Compound & Symmetry & System & Theory & Remark & Result & expt. \\
\hline
Zr3Zn2In & P4/mmm & - & HSE & - & density of states within about 0.4 eV of the Fermi level 0.660 states/eV per atom & - \\
WO3 & P21/c & Mo on W's site & r2SCAN with HSE06 band edges & Its formation energy is below zero at every Fermi level, so either the crystal takes up this defect in bulk, or a competing phase that would limit it isn't listed & unpaired electrons (charge +2) 0.00; unpaired electrons (charge 0) 0.00; unpaired electrons (charge -1) 1; unpaired electrons (charge -2) 0.00 & - \\
Mg4P6N12S & I-43m & Mg-site Tb (Tb_Mg) & r2SCAN with HSE06 band edges & - & zero phonon line (hole capture at charge 0) 5.27 eV; relaxation energy (hole capture at charge 0) 1.06 eV; mean phonon energy (hole capture at charge 0) 53 meV; lower bound on the Huang Rhys factor (hole capture at charge 0) 20.1; classical barrier to nonradiative capture (hole capture at charge 0) 4.18 eV; emission peak if radiative (hole capture at charge 0) 4.21 eV & - \\
Y2Mg5 & Ibam & - & r²SCAN & - & reflectance (450 nm) 51 %; reflectance (550 nm) 65 %; reflectance (633 nm) 70 %; reflectance (650 nm) 70 % & - \\
Ba5P2O2 & Ima2 & - & r2SCAN+rVV10 & - & field gradient Vzz (P) -1.08 ×10²¹ V/m²; field gradient's asymmetry (P) 0.83 & - \\
GaC4N2H4Cl3 & C2/c & - & r2SCAN and r2SCAN+rVV10 & - & highest polar longitudinal frequency 3204 cm-1 & - \\
LiHI & Immm & - & r2SCAN+rVV10 & - & computed least direct gap 5.28 eV; computed band gap with spin-orbit coupling 4.95 eV & - \\
CrCo2Ru & P4/mmm & - & r²SCAN & - & formation energy 0.10 eV per atom & - \\
(VO)2P2O7 & Pbcn & - & r2SCAN+U & - & volume 11.4 Å³ per atom & (VO)2P2O7 (Pca21): volume = 11.83 Å³/atom (diffraction) \\
CaSc2O4 & Fd-3m & O-site N (N_O), under the most favorable growth conditions for the defect & r2SCAN with HSE06 band edges & further charges may be stable & formation energy with Fermi level at valence band top (charge +2) -0.23 eV; formation energy with Fermi level at valence band top (charge +1) 1.18 eV; formation energy with Fermi level at valence band top (charge 0) 2.51 eV; formation energy with Fermi level at valence band top (charge -1) 4.70 eV & - \\
BaRh6Bi4 & P-6m2 & - & r²SCAN & - & mean interband ε2 from 800 to 2500 nm 33 & - \\
Ca2Al2SiO7 & P21 & - & r²SCAN & - & nearest neighbours (Si–O) 1.60 Å; nearest neighbours (Al–O) 1.71 Å; nearest neighbours (Ca–O) 2.38 Å & - \\
BaZnSnS4 & Fdd2 & Zn vacancy defect (Vac_Zn), 16b site (0.07, 0.13, 0.21) & DD-RSH-CAM & - & transition level above valence band (0/-2) 1.98 eV; transition level below conduction band (0/-2) 2.19 eV & - \\
YGaF6 & Fm-3m & - & GGA-PBEsol & - & bulk modulus 95 GPa & - \\
Ba3SnO5 & P-43m & - & OFR2 & doubtful & hole mass (harmonic mean over directions) 1.102 m_e & - \\
Ni2Cu & P-3m1 & - & r²SCAN & - & shear modulus 85 GPa & - \\
TaAs & P-62m & - & optB88-vdW & - & volume 20.4 Å³ per atom & - \\
Zr4ZnAlN2 & P-6m2 & - & r²SCAN & - & formation energy -1.14 eV per atom & - \\
RuIn3 & P42/mnm & +2% biaxial (110) strain at constant perpendicular cell length & PET-OMAD-S+D3(BJ) (machine-learned potential) & - & lowest optical phonon at the zone centre (negative if imaginary) 49.74 cm⁻¹ & - \\
Ag2InSn & P4/mmm & - & r²SCAN & - & colour CIELAB (L*) 88; colour CIELAB (a*) 4; colour CIELAB (b*) 0.00; colour CIELAB (C*) 4 & - \\
Rb2MgCl4 & I4/mmm & - & evGW0 from r2SCAN & - & least direct gap by evGW0 8.84 eV & - \\
Ta3NbMoS10 & Cm & S-site Se (Se_S) (site 7 of 10), 1 out of 30 & r2SCAN+D3(BJ) & doubtful: the average over energy may be far from the value at the Fermi level itself, and can even change the other way & density of states within about 0.4 eV of the Fermi level 0.516 states/eV per atom & - \\
NaAlPH & P63mc & at p = 2.5 GPa & r²SCAN & - & lowest optical phonon at the zone centre (negative if imaginary) 94.31 cm⁻¹; mean electronic relative permittivity 5.335; long-wavelength refractive index (mean over directions) 2.310; birefringence (extraordinary less ordinary index) -0.351 & - \\
TaNb4Zn & P4/mmm & - & r²SCAN & metallic, and in good metals electrons carry most of the heat & bulk over shear modulus 3.61; longitudinal sound speed 4.89 km/s; transverse sound speed 2.20 km/s; mean sound speed 2.48 km/s; Debye temperature 285 K; minimum lattice thermal conductivity 0.77 W/(m K) & - \\